First-principles data

compound  symmetry  system  method  atomic volume [Å3/atom]  experimental value
Ti2ON2  P1  -  HSE  10.4  -
ReRu2Sb  I4/mmm  -  r²SCAN  15.5  -
In2Ti2O7  C2/m  -  MACE-MPA-0 (machine-learned potential)  14.2  -
AsN2F5  Immm  -  rVV10  15.7  -
Pd3Al  Fm-3m  -  optB86b-vdW  14.7  -
MoMn2Pt  P4/mmm  -  GGA-PBEsol  12.9  -
ordered Al0.5In0.5P0.25As0.75  C2/m  +1.2% equibiaxial strain in (001)  SOGGA  19.8  -
Rb2TiBr5Cl  I4mm  -  r²SCAN+rVV10  30.5  -
Ti8AgZn3  P4/mmm  -  r²SCAN  16.3  -
Mn2CuGa  P4/mmm  -  SevenNet-l3i5 (machine-learned potential)  13.4  -
ZrTi6Sn4  R-3m  -2% equibiaxial strain in (0001)  r²SCAN  18.7  -
NaPdPS4  I4/mcm  -  HSE12  24.3  volume 23.33 Å³/atom (diffraction)
YMgZr  Pmmn  -  r²SCAN  26.4  -
MoPO4·H2O  C2/c  -  r²SCAN  10.2  -
MgAlSi  Pnma  -  r²SCAN  17.5  -
Co2Cu4Al  C2/m  -  GGA-PBEsol  11.3  -
Ga4SiSb2Te  I-42m  -  HSE06+D3  26.3  -
Ca8In2Ga  C2/m  -  r²SCAN  32.6  -
U2PN2  P-3m1  -  r²SCAN  16.5  -
Pt4Ag3  I4/mmm  -  SevenNet-l3i5 (machine-learned potential)  16.5  -
Tl2SnF2Cl4  C2/m  -1% equibiaxial strain in (001)  r²SCAN+rVV10  23.9  -
Ge3C  P3m1  -1.6% equibiaxial strain in (10-10)  GFN1-xTB (tight binding)  18.4  -
IrCuZnGa  F-43m  -  r²SCAN  13.4  -
Sr4MgIn3  R-3m  -  r²SCAN  34.0  -